First-principles data

CrPt2 [Immm]; optB86b-vdW (remark: not the ground state; doubtful: it includes the strain energy of another functional's geometry); enthalpy of formation: -0.19 eV/atom
Mg2MnBr6 [P-31m]; r2SCAN+U+rVV10; enthalpy of formation: -1.56 eV/atom
Sr2InTaO6 [P2_1/c]; DFT (r2SCAN); enthalpy of formation: -2.98 eV/atom
PoTeO4 [P2_1/c]; r2SCAN+rVV10; enthalpy of formation: -1.12 eV/atom
Ba2Au3Ga5 [Ibam]; DFT (r2SCAN); enthalpy of formation: -0.60 eV/atom
NbPd9Al2 [P4/mmm]; DFT (r2SCAN); enthalpy of formation: -0.59 eV/atom
nickel monosilicide (NiSi) [P4/nmm]; DFT (PBEsol); enthalpy of formation: -0.54 eV/atom [measured: NiSi (Pnma): formation enthalpy -86.3 kJ/mol]
CaAgP [P21/m]; DFT (r2SCAN); enthalpy of formation: -0.87 eV/atom
Y2WMoB8 [Pmc21]; DFT (r2SCAN); enthalpy of formation: -0.66 eV/atom
Ti4Ni3Ru [P4/mmm]; DFT (r2SCAN); enthalpy of formation: -0.44 eV/atom
ordered Zr0.5Hf0.5Ga2 [P6/mmm]; hybrid DFT (HSE06) (remark: doubtful: it includes the strain energy of another functional's geometry); enthalpy of formation: -0.47 eV/atom
YCoGa2 [Cmmm]; DFT (r2SCAN); enthalpy of formation: -0.55 eV/atom
ordered CsHg0.75Zn0.25In0.5Ga0.5Te3 [C2/c]; DFT (r2SCAN); enthalpy of formation: -0.71 eV/atom
Na2LiP3O9·4H2O [P-1]; DFT (r2SCAN); enthalpy of formation: -1.81 eV/atom
Y2IrPt3Ga4 [P-4m2]; DFT (r2SCAN); enthalpy of formation: -1.00 eV/atom
Cs6NbP4 [P6_3mc]; r2SCAN+rVV10; enthalpy of formation: -0.59 eV/atom
BiCu2O2(AsO4) [Pnma]; DFT (r2SCAN); enthalpy of formation: -1.15 eV/atom
BaLaAlTiO6 [P4_2/mmc]; DFT (r2SCAN); enthalpy of formation: -3.50 eV/atom
Li3In(AsO4)2 [C2/m]; DFT (r2SCAN); enthalpy of formation: -1.85 eV/atom
Sc3MgO [Cm]; DFT (r2SCAN); enthalpy of formation: -1.24 eV/atom
TlCl2Br [Cm]; SCAN+rVV10; enthalpy of formation: -0.81 eV/atom
CsYS2 [P6_3/mmc]; rMS-RPBEl (remark: doubtful: it includes the strain energy of another functional's geometry); enthalpy of formation: -1.82 eV/atom
LiIrTe2 [P6_3/mmc]; hybrid DFT (HSE06) (remark: doubtful: it includes the strain energy of another functional's geometry); enthalpy of formation: -0.56 eV/atom
ordered La3BiTe0.5Se1.5 [C2/m]; r2SCAN+rVV10; enthalpy of formation: -1.87 eV/atom